Calculations on Hf2ZrCN2 [P3m1, no. 156] with DFT (r2SCAN) yield an average volume per atom of 12 Å³ per atom.
With DFT (r2SCAN), we obtain for Rh2BeSi [P4/mmm, no. 123] an average volume per atom of 12 Å³ per atom.
With DFT (r2SCAN), we obtain for CaGa4 [I4/mmm, no. 139] an average volume per atom of 20 Å³ per atom.
Calculations on Li4MnOF4 [I4/mmm, no. 139] with r²SCAN+U yield an average volume per atom of 9 Å³ per atom.
With HSE06+D3, we obtain for Ba3Hf2O7 [I4/mmm, no. 139] an average volume per atom of 16 Å³ per atom.
With DFT (r2SCAN), we obtain for Ca2ScNbO6 [C2/m, no. 12] an average volume per atom of 12 Å³ per atom.
Calculations on lead hexafluorozirconate (PbZrF6) [Cmme, no. 67] with DFT (r2SCAN) yield an average volume per atom of 14 Å³ per atom.
Calculations on Ti4Se5 [P-1] (no spin) with DFT (r2SCAN) yield an average volume per atom of 19 Å³ per atom.
With TPSS, we obtain for rock-salt cadmium monoxide an average volume per atom of 13 Å³ per atom. When it is measured, the volume is 12.95 Å³/atom (diffraction).
Calculations on zinc metaphosphate (ZnP2O6) [I-42m, no. 121] with DFT (r2SCAN) yield an average volume per atom of 19 Å³ per atom. Experiment gives ZnP2O6 (C2/c) a volume of 11.31 Å³/atom (diffraction).
Calculations on Bi2WO6 [P2/c] with hybrid DFT (HSE06) yield an average volume per atom of 14 Å³ per atom. When Bi2WO6 (Pca21) is measured, the volume is 13.55 Å³/atom (diffraction).
With DFT (LDA), we obtain for KCdBi [P4/nmm, no. 129] an average volume per atom of 31 Å³ per atom.
With r²SCAN+rVV10, we obtain for LaNi2SbO6 [C2/m] an average volume per atom of 13 Å³ per atom.
Calculations on LiAgF4 [Ibam, no. 72] with DFT (r2SCAN) yield an average volume per atom of 12 Å³ per atom.
Calculations on Au [I4/mmm] with DFT (r2SCAN) yield an average volume per atom of 18 Å³ per atom. As measured, Au (Fm-3m) has a volume of 16.96 Å³/atom (diffraction).
With DFT (r2SCAN), we obtain for Be4MoO3N2 [P3m1] an average volume per atom of 8 Å³ per atom.